First-principles data

[r²SCAN] Al6Ge5 (R-3c), (0001) surface plane, top layer Ge, then 3 Al: surface relaxation Δz of the outer Ge atoms (relative to the slab center, outward positive) = 0.65 Å
[r²SCAN+U] In2CrWO8 (Cmmm): first-neighbor distance r(Cr–O) = 1.83 Å, first-neighbor distance r(W–O) = 1.90 Å, first-neighbor distance r(In–O) = 2.11 Å
[r²SCAN] Pd6Au5Al (Cmmm): electronic DOS at the Fermi energy = 0.27 per eV per atom
[PBEsol+D3] GaAs, +1% biaxial strain in the (110) plane: atomic volume = 23 Å3/atom; vs lab value: unstrained GaAs (F-43m): volume 22.59 Å³/atom (diffraction)
[r²SCAN] Y2Pd4In3 (Cmce): reflectance at 450 nm = 45 %, reflectance at 550 nm = 52 %, reflectance at 633 nm = 59 %, reflectance at 650 nm = 60 %
[PBEsol] In4PAs2Sb (P-4m2), neutral phosphorus vacancy (V_P), 32-atom cell, from the pure elements: energy of formation = 2.3 eV
[r²SCAN+rVV10 with HSE06 band edges] cubic GaN(100)/cubic perovskite RbCaF3(100) heterojunction, fit 2: valence band offset of GaN with respect to RbCaF3 = 5.29 eV, conduction band offset of GaN with respect to RbCaF3 = -0.422 eV
[r²SCAN+SOC] CaAg2As2 (I4/mmm) (remark: doubtful: it includes the strain energy of another functional's geometry): ΔHf = -0.5 eV/atom
[r²SCAN+U+rVV10] RbTl2VCl6 (R-3): electron band mass = 7.50 mₑ
[r²SCAN] Fe4Rh15Ir (P4/mmm): partial DOS of Fe 3d states at EF per eV and Fe atom = 0.46, partial DOS of Rh 4d states at EF per eV and Rh atom = 0.86, partial DOS of Ir 5d states at EF per eV and Ir atom = 1.17
[r²SCAN] Y2RhSnSi (C2/m): elastic tensor component C46 = -5.7 GPa
[r²SCAN+rVV10] Mg2BN2F (P-6m2): atomic volume = 13 Å3/atom
[r²SCAN] β-BaB2O4: static k value = 8; vs lab value: static permittivity 6.7 (β, single crystal, in the basal plane, unclamped)
[r²SCAN+rVV10] Ca2Be2As2S (R-3m): atomic volume = 19 Å3/atom
[PET-OMat-S (machine-learned potential)] KAuTe2 (P4/mbm), on the lattice of KAuSe2: lowest optical phonon frequency at Γ (imaginary shown as negative) = 19.30 cm^-1
[r²SCAN+rVV10] Cs3NdAc2Te6 (C2/m): atomic volume = 44 Å3/atom